Calculated properties

Q: What does LDA give for a CsAuS(010) slab (#63) (8.4 Å slab)?
A: The theoretical Eg (direct) is 1.510 eV.

Task: estimate the r2SCAN result for LaYO2Te (#107).
Answer: modulus of rigidity 33.1 GPa, Young's modulus E 87.0 GPa, Poisson's ratio ν 0.31, mass per unit volume 6.18 g/cc, B 77.2 GPa and universal elastic anisotropy index 2.7

Q: What does r²SCAN+rVV10 give for Rb2MnTiS4 (Fddd)?
A: The effective electron mass in the a direction is 1.2 mₑ and the electron effective mass along [010] is 3.5 mₑ.

Task: estimate the SevenNet-l3i5 (machine-learned potential) result for Bi substituting for Ge (next to 1 Ge, 2 Ir and 1 Rh) in Ca2IrRhGe4 (Amm2) (1 in 16).
Answer: substitutional energy 0.76 eV

Task: estimate the r2SCAN result for Sc3Mg3Pd2Au (#189).
Answer: V/N 19.5 A^3/atom

Q: What does HSE06 give for an ordered Ta0.8Nb0.2W(110) slab (#123) (9.1 Å slab) (remark: doubtful: it includes the strain energy of another functional's geometry)?
A: The surface energy is 3.15 J m-2.

Q: What does r²SCAN+rVV10 give for Al2SnOCl6 (P21/c)?
A: The 44 component of the elastic stiffness tensor in Voigt notation is 3.0 GPa, the 55 component of the elastic stiffness tensor in Voigt notation is 7.4 GPa, the 66 component of the elastic stiffness tensor in Voigt notation is 6.4 GPa, the 15 component of the elastic stiffness tensor in Voigt notation is 1.6 GPa, the 25 component of the elastic stiffness tensor in Voigt notation is 0.2 GPa and the 35 component of the elastic stiffness tensor in Voigt notation is -1.4 GPa.

Q: What does r²SCAN+rVV10 give for RbTlGeS3 (C2/m)?
A: The bulk modulus B0 is 20 GPa.

Q: What does GFN1-xTB (tight binding) give for Pd7Cd (#225) (remark: without LO-TO splitting)?
A: The highest-frequency Γ mode without LO–TO splitting is 189 cm-1.

Task: estimate the r2SCAN result for Hf3MoMn8 (#1).
Answer: mean Bader basin volume V_Bader of Hf 15.0 Å³, mean Bader basin volume V_Bader of Mo 19.5 Å³ and mean Bader basin volume V_Bader of Mn 14.8 Å³

Q: What does r²SCAN+U give for AcFeTeO6 (#163)?
A: The energy offset ΔE to the next same-spin valence band is 0.00 eV.

Q: What does r2SCAN give for Mg3ScGaO6 (#160)?
A: The me* is 0.51 mₑ.

Task: estimate the r²SCAN + spin-orbit coupling result for SrO2 (I4/mmm).
Answer: spin-splitting energy ΔE (VB) 0.00 meV, valence-band spin-splitting coefficient α 0.00 eV Å, spin-orbit-induced spin splitting in the conduction band 0.00 meV and coefficient α of the linear-in-k spin splitting in the conduction band 0.00 eV Å

Q: What does r2SCAN give for azurite Cu3(CO3)2(OH)2?
A: The bulk modulus B0 is 50 GPa.

Q: What does r²SCAN shifted to the HSE06 gap + spin-orbit coupling give for Cs3BiU2S9 (#164)?
A: The theoretical offset of the absorption onset above the band gap is 0.01 eV, the energy at which direct absorption first reaches 10 per micrometre is 1.17 eV, the direct optical absorption coefficient α at λ = 589 nm is 27 per μm and the photovoltaic efficiency limit of a 0.5 μm film from direct optical transitions is 29.9 %.

Q: What does r2SCAN give for Hf2AuB2 (#65)?
A: The unscreened Drude plasma energy is 5.63 eV, the minimum unscreened plasma energy over polarizations is 4.96 eV, the lowest volume plasmon energy Ep is 18.21 eV, the total solar absorptance of an opaque surface is 45 %, the daylight transmittance of a 10 nm film is 42 % and the energy width ΔE of the hyperbolic window is 0.00 eV.

Q: What does r²SCAN+rVV10 shifted to the HSE06 gap give for Ag2ZnBr2Cl2 (Pmn21)?
A: The n (E ∥ a, λ = 589 nm) is 1.94, the nb(589 nm) is 1.96 and the nc(589 nm) is 1.97.

Task: estimate the HSE06 result for cubic Na3Sb.
Answer: theoretical Eg 1.12 eV
When Na3Sb (hexagonal, Na3As type, P63/mmc) is measured, the band gap is 1.1 eV (n-type).

Q: What does r2SCAN give for Co2TiGe (#225)?
A: The net spin moment is 0.50 μ_B/atom.
Experiment gives it a saturation moment per atom of 0.485 μB (L2_1 Heusler, 5 K, SQUID magnetometry).

Q: What does r²SCAN with HSE06 band edges give for O on the F site (OF) in sellaite (MgF2)?
A: The zero-phonon line energy E_ZPL for capture of a hole by the defect with charge -1 is 5.16 eV, the reorganisation energy λ for hole capture by a centre of charge -1 is 1.76 eV, the mean phonon energy Eph for capture of a hole by the -1 charge state is 62 meV, the lower limit of the Huang-Rhys parameter for hole capture at q = -1 is 28.2, the classical activation energy for non-radiative capture of a hole by the defect with charge -1 is 1.63 eV and the photoluminescence peak energy for radiative recombination of a valence-band hole with the defect in charge state -1 is 3.39 eV.

Q: What does r2SCAN give for Rb2Ni3S4 (Fmmm) (at 600 K)?
A: The phonon frequency at which cumulative κ_lat reaches 50% of the total is 56 cm-1 and the phonon frequency at which cumulative κ_lat reaches 90% of the total is 172 cm-1.

Task: estimate the r2SCAN result for ScFe6P4 (P-6m2).
Answer: slope of ln(magnetic moment) vs. ln(volume) 3.19 and B 131 GPa

Task: estimate the r2SCAN result for Na3AgZr2Se6 (#12).
Answer: E_f -1.36 eV/atom

Q: What does LC-ωPBE give for CsLaSeTe (#160)?
A: The theoretical Eg is 6.84 eV.